Formula  Space group  System  Method  Result  measured
CsSbSTe  R3m  -  DFT-r2SCAN  formation enthalpy -0.7 eV/atom  -
NaCa2Lu2AsSe2S2  C2/m  (31-2) surface  r²SCAN+rVV10  surface energy per unit area 0.6 J m-2  -
Zn$_4$SeS$_3$  P$\bar{4}$3m, #215  -  DFT-r2SCAN  mean longitudinal optical phonon energy 39 meV  -
La$_2$GeMoO$_8$  I$\bar{4}$, #82  -  DFT-r2SCAN  longitudinal piezoelectric e constant maximised over direction 1.09 C/m2; maximum longitudinal piezoelectric coefficient d$_{33}$* 22.1 pC/N; maximum shear piezoelectric coefficient d 65.0 pC/N; magnitude of the piezoelectric charge constant under hydrostatic pressure 0.0 pC/N; maximum longitudinal piezoelectric voltage coefficient g$_{33}$* 124 mV m/N; largest squared electromechanical coupling coefficient for thickness vibration 4.4 %  -
Co$_7$Ni$_5$  Pmm2, #25  -  DFT-HSE06  total magnetic moment per atom 1.5 μ_B/atom  -
MnAgIn$_2$Te$_4$  I$\bar{4}$2m, #121  -  DFT-HSE06  theoretical E$_{gap}$ 0.0 eV  -
BiInGeO5  C2/c  -  r²SCAN shifted to the HSE06 gap  long-wavelength limit of the optical refractive index n$_∞$ 2.09; optical permittivity ε$_{opt}$ 4.37; RI at 589 nm 2.15; long-wavelength refractive-index anisotropy 0.046; Δn at 589 nm 0.045; Abbe coefficient 24  -
Sc4GePTe2  P2/m  -  DFT-r2SCAN  formation enthalpy -1.4 eV/atom  -
TiMn2Pt  P4/mmm  spins parallel  MS-PBEl  theoretical E$_{gap}$ 0.0 eV  -
NiAuAs2  P-3m1  -  DFT-r2SCAN  colour parameter L* 83; redness (a*) 1; b* coordinate in CIELAB colour space 3; C* 3  -
α-strontium phosphate  -  -  DFT-PBE  V/N 13 Å3/atom  volume = 12.76 Å³/atom (300 K, diffraction)
protactinium dicarbide (PaC$_2$)  I4/mmm, #139  -  DFT-r2SCAN  6d-projected electron count per Pa site in the occupied bands 2.5; band center ε_6d − E$_F$ of occupied Pa states -4.18 eV; 5f-projected electron count per Pa site in the occupied bands 1.6; band center ε_5f − E$_F$ of occupied Pa states -1.54 eV; 2p-projected electron count per C site in the occupied bands 2.9; band center ε_2p − E$_F$ of occupied C states -4.31 eV  -
CoFeRhO$_4$  P4$_1$22, #91  -  r²SCAN+U  NN Co–O separation 1.97 Å; NN Fe–O separation 2.03 Å; NN Rh–O separation 2.05 Å  -
IrB$_6$O$_{12}$  R$\bar{3}$, #148  -  r²SCAN+rVV10  site magnetic moment (max.) 1.12 Bohr magnetons; net magnetization 0.00 T; energy by which FM order is favored over the best competing order -2 meV per magnetic atom  -
Mg2CdS3  Fdd2  (010) surface, ending in MgCdS2 over S  DFT-r2SCAN  surface energy per unit area 0.6 J m-2  -
MoMn$_3$B$_4$  Pm, #6  -  DFT-r2SCAN  formation enthalpy -0.5 eV/atom  -